Computed values

rocksalt lead monoselenide (PbSe), P = 2 GPa; GGA-PBE; mean linear thermal expansion coefficient at 300 K: 16.99 10⁻⁶/K; mean Grüneisen parameter at 300 K: 2.004; heat capacity at constant pressure at 300 K: 50.62 J/(mol K); entropy at 298.15 K: 100.34 J/(mol K); vs measured: PbSe (Fm-3m) at ambient pressure: linear thermal expansion coefficient = 19.4 10⁻⁶/K (295 K), Grüneisen parameter = 2 (powder, 298 K, thermodynamic), heat capacity = 50.2 J/(mol K), standard entropy = 102.5 J/(mol K) (298 K)
LaPdGe in Pnma; a learned potential, quasi-harmonic to first order, at constant pressure, on a structure that the potential relaxed and DFT didn't; heat capacity at constant pressure at 300 K by a learned potential: 75.0 J/(mol K)
magnesium monoxide (MgO) in Fm-3m; PET-OMAD-S (machine-learned potential); mean linear thermal expansion coefficient at 300 K: 10.96 10⁻⁶/K; mean Grüneisen parameter at 300 K: 1.607; heat capacity at constant pressure at 300 K: 37.92 J/(mol K); entropy at 298.15 K: 27.76 J/(mol K); vs measured: linear thermal expansion coefficient = 10.5 10⁻⁶/K (300 K, handbook value), Grüneisen parameter = 1.52 (thermodynamic properties analysis), heat capacity = 37.15 J/(mol K) (single crystal, 298 K, macrocrystal), standard entropy = 6.44 cal/(mol K) (periclase, 298 K)
β-chromium(III) oxyhydroxide (CrO(OH)) in Pmn21; a learned potential, quasi-harmonic to first order, at constant pressure, on a structure that the potential relaxed and DFT didn't; heat capacity at constant pressure at 300 K by a learned potential: 55.2 J/(mol K)
K2HI2O6Cl in Pca21; r2SCAN, harmonic; vibrational entropy at 298 K by r2SCAN: 330 J/(mol K); lowest phonon among the waves that double the cell (negative if imaginary) by r2SCAN: 21 cm⁻¹; highest phonon at Γ without the LO shift by r2SCAN: 3054 cm⁻¹; mean phonon frequency by r2SCAN: 388 cm⁻¹; zero-point energy by r2SCAN: 72.1 meV per atom; most imaginary phonon (negative, or 0 if there is none) by r2SCAN: 0 cm⁻¹
strontium monosilicide (SrSi) in Cmcm; PET-OMAD-S (machine-learned potential); lowest optical phonon at the zone centre (negative if imaginary): 103.8 cm⁻¹; mean linear thermal expansion coefficient at 300 K: 16.82 10⁻⁶/K; mean Grüneisen parameter at 300 K: 1.479; heat capacity at constant pressure at 300 K: 47.90 J/(mol K); entropy at 298.15 K: 68.68 J/(mol K)
MgGa2Br8 in C2/m; a learned potential, harmonic, at constant volume, on a structure that the potential relaxed and DFT didn't; harmonic heat capacity at 298 K by a learned potential: 261 J/(mol K)
Ni3Ga in P63/mmc, double counting: fixed, kelvin: 600; PBEsol+DMFT at 600 K with a fixed double counting; magnetic ions' share of the states at the poorer edge of the gap by DMFT, taken as 0 if there is no gap or a wide band sets it: 0.0 %; electronic heat capacity coefficient by DMFT: 24.4 mJ/(mol K²); vs measured: Ni3Ga (Cu3Au type, Pm-3m): Sommerfeld coefficient = 24 mJ/(mol K²)
KInTe2 in I4/mcm; PET-OMAD-S (machine-learned potential); lowest optical phonon at the zone centre (negative if imaginary): 45.97 cm⁻¹; mean linear thermal expansion coefficient at 300 K: 20.79 10⁻⁶/K; thermal expansion coefficient across the c axis at 300 K: 16.47 10⁻⁶/K; thermal expansion coefficient along the c axis at 300 K: 29.41 10⁻⁶/K; mean Grüneisen parameter at 300 K: 0.910; heat capacity at constant pressure at 300 K: 99.36 J/(mol K)
ordered Cs0.75Rb0.25I in Pm-3m; GGA-PBEsol; mean linear thermal expansion coefficient at 300 K: 40.24 10⁻⁶/K; mean Grüneisen parameter at 300 K: 1.623; heat capacity at constant pressure at 300 K: 52.54 J/(mol K); entropy at 298.15 K: 125.12 J/(mol K)
LiWSbO6 in P-421m; a learned potential, harmonic, on a structure that the potential relaxed and DFT didn't; ratio of the lowest phonon gap's upper edge to its lower (1 if there is no gap) by a learned potential: 1.03; zero-point energy by a learned potential: 77.1 meV per atom; vibrational entropy at 298 K by a learned potential: 154.8 J/(mol K)
NaBeAs in P4/nmm; PBEsol, quasi-harmonic to first order, at constant pressure, with the electrons' part, if any; heat capacity at constant pressure at 300 K by PBEsol: 67.8 J/(mol K)
AlBP2 in R3m; GGA-PBEsol; lowest optical phonon at the zone centre (negative if imaginary): 128.8 cm⁻¹; mean linear thermal expansion coefficient at 300 K: 4.006 10⁻⁶/K; thermal expansion coefficient across the c axis at 300 K: 5.112 10⁻⁶/K; thermal expansion coefficient along the c axis at 300 K: 1.795 10⁻⁶/K; mean Grüneisen parameter at 300 K: 0.654; heat capacity at constant pressure at 300 K: 74.76 J/(mol K)
defect chalcopyrite cadmium aluminum selenide (CdAl2Se4) in I-4; PET-OMAD-S (machine-learned potential); lowest optical phonon at the zone centre (negative if imaginary): 63.44 cm⁻¹; mean linear thermal expansion coefficient at 300 K: 8.149 10⁻⁶/K; mean Grüneisen parameter at 300 K: 0.578; heat capacity at constant pressure at 300 K: 161.35 J/(mol K); entropy at 298.15 K: 245.14 J/(mol K)
Mo2Zn9Al3 in P-3m1; PBEsol, quasi-harmonic to first order, at constant pressure, with the electrons' part, if any; heat capacity at constant pressure at 300 K by PBEsol: 333 J/(mol K)
D022 tantalum trialuminide (TaAl3); PET-OMAD-S (machine-learned potential); mean linear thermal expansion coefficient at 300 K: 13.33 10⁻⁶/K; mean Grüneisen parameter at 300 K: 2.114; heat capacity at constant pressure at 300 K: 90.80 J/(mol K); entropy at 298.15 K: 100.48 J/(mol K); vs measured: linear thermal expansion coefficient = 11.7 10⁻⁶/K
AlI3 in P21/c; a learned potential, harmonic, on a structure that the potential relaxed and DFT didn't; ratio of the lowest phonon gap's upper edge to its lower (1 if there is no gap) by a learned potential: 1.44; zero-point energy by a learned potential: 24.4 meV per atom; vibrational entropy at 298 K by a learned potential: 190.8 J/(mol K); vs measured: standard entropy = 196 J/(mol K) (298 K)
MgTl in R-3m; PBEsol, quasi-harmonic to first order, at constant pressure; heat capacity at constant pressure at 300 K by PBEsol: 51.6 J/(mol K)
CsNaAc2O4 in P3m1; PBEsol, harmonic; ratio of the lowest phonon gap's upper edge to its lower (1 if there is no gap) by PBEsol: 1.1; zero-point energy by PBEsol: 35.3 meV per atom; vibrational entropy at 298 K by PBEsol: 276.0 J/(mol K)
γ-PdCl2 in P21/c; a learned potential, harmonic, on a structure that the potential relaxed and DFT didn't; ratio of the lowest phonon gap's upper edge to its lower (1 if there is no gap) by a learned potential: 1.22; zero-point energy by a learned potential: 38.1 meV per atom; vibrational entropy at 298 K by a learned potential: 94.2 J/(mol K); vs measured: PdCl2 (phase not stated): standard entropy = 104.1 J/(mol K) (298.15 K)
KNaHgTe2 in I-4m2, element: K; r2SCAN, harmonic, at constant volume; harmonic heat capacity at 298 K by r2SCAN: 122.0 J/(mol K)
GaAl2P3 in I-4m2; PET-OMAD-S (machine-learned potential); lowest optical phonon at the zone centre (negative if imaginary): 103.6 cm⁻¹; mean linear thermal expansion coefficient at 300 K: 3.474 10⁻⁶/K; mean Grüneisen parameter at 300 K: 0.491; heat capacity at constant pressure at 300 K: 127.02 J/(mol K); entropy at 298.15 K: 140.52 J/(mol K)
Li8Ca3MgF16 in Pmm2; r2SCAN, harmonic; vibrational entropy at 298 K by r2SCAN: 543 J/(mol K); lowest phonon among the waves that double the cell (negative if imaginary) by r2SCAN: 17 cm⁻¹; highest phonon at Γ without the LO shift by r2SCAN: 632 cm⁻¹; mean phonon frequency by r2SCAN: 311 cm⁻¹; zero-point energy by r2SCAN: 57.9 meV per atom; most imaginary phonon (negative, or 0 if there is none) by r2SCAN: 0 cm⁻¹
AcNpO4 in C2/c; PET-OMat, harmonic (on a structure that the potential relaxed and DFT didn't); ratio of the lowest phonon gap's upper edge to its lower (1 if there is no gap) by a learned potential: 1; zero-point energy by a learned potential: 49.2 meV per atom; vibrational entropy at 298 K by a learned potential: 155.4 J/(mol K); harmonic heat capacity at 298 K by a learned potential: 127.8 J/(mol K)